Simulation summary

1. cubic MgHfPdIn (F-43m): r2SCAN interband ε2 at 3 eV 8.6, interband ε2 at 5 eV 8.4
2. Fm-3m GeTe(100) on Pa-3 PtP2(100): r²SCAN+rVV10 with HSE06 band edges valence band offset Ev(GeTe) − Ev(PtP2) 0.859 eV, conduction band offset Ec(GeTe) − Ec(PtP2) -0.617 eV
3. rhombohedral CdIn4P4Se (R3m), hydrogen interstitial, Δμ at the growth limit of lowest defect ΔHf: r²SCAN+rVV10 with HSE06 band edges (remark: further charges may be stable) defect formation energy at the valence band maximum (q = +1) 0.64 eV, defect formation energy at the valence band maximum (q = -1) 2.98 eV
4. rhombohedral NaDyS2 (R-3m), under biaxial strain of -1% in the (11-20) plane: MACE-MPA-0 (machine-learned potential) lowest zone-center optical phonon frequency (negative if imaginary) 118.1 1/cm
5. hexagonal LiInP (P63/mmc): HSE06 theoretical smallest valence-to-conduction band separation at the same k-point 1.39 eV, theoretical band-gap energy (incl. SOC) 1.21 eV, ρ_calc 4.06 g cm⁻³, energy relative to competing phases 5 meV atom⁻¹
6. monoclinic MnIrZn4 (C2/m): r2SCAN min. Mn–1NN distance 2.669 angstrom, first-shell Mn bond distance (max.) 2.782 angstrom
7. rhombohedral Co3Sb4O6F6 (R3): r²SCAN+U (remark: without LO-TO splitting) highest optical phonon frequency at Γ 716 1/cm
8. AgCuHgGeTe4 (I-4), (112) surface: r2SCAN surface energy per unit area 0.34 J/m^2
9. tetragonal Ag2CuPSe4 (I-4), valence-band holes: r²SCAN+SOC (remark: The undoped crystal's own electrons and holes change the coefficient by 10 μV/K or more up to 10¹⁸ per cm³ at 600 K and up to 10¹⁹ at 900 K, and the second set's often at heavier doping and lower temperature too. Those values, of which some even have their sign reversed, hang on the gap, and on giving electrons and holes the same relaxation time. r2SCAN usually makes a gap too narrow. HSE06 gives these bands a gap of 1.22 eV) maximum power factor per unit relaxation time (PF/τ) at 300 K 36 ×10¹⁰ W/(m K² s), maximum power factor per unit relaxation time (PF/τ) at 600 K 64 ×10¹⁰ W/(m K² s), maximum power factor per unit relaxation time (PF/τ) at 900 K 73 ×10¹⁰ W/(m K² s)
10. Fe3Ge (Pm-3m): r2SCAN maximum local magnetic moment 2.73 Bohr magnetons, saturation magnetic polarisation Js 1.85 T, absolute spin polarisation at the Fermi level 19 %, energy advantage of parallel spin alignment over the best alternative arrangement 157 meV per magnetic atom; vs experiment: ordered moment 2.2 μB (for Fe, by magnetisation measurements), saturation moment per atom 1.65 μB (cubic)
11. orthorhombic LaAlS3 (Pna21): r²SCAN shifted to the HSE06 gap photon energy at which the direct absorption coefficient reaches 1 μm⁻¹ 3.79 eV, theoretical optical absorption onset relative to Eg 0.35 eV, photon energy at which the direct absorption coefficient reaches 10 μm⁻¹ 4.10 eV, 589 nm absorption coefficient due to k-conserving transitions 0.00 per μm, theoretical maximum power conversion efficiency of a 0.5 μm thick solar cell from direct absorption 0.6 %
12. CdSnCl4 (P2/m): r²SCAN+rVV10 main component Vzz of the EFG tensor at Cd 2.40 ×10²¹ V/m², Cd quadrupolar asymmetry parameter ηQ 0.60, main component Vzz of the EFG tensor at Sn 3.64 ×10²¹ V/m², Sn quadrupolar asymmetry parameter ηQ 0.75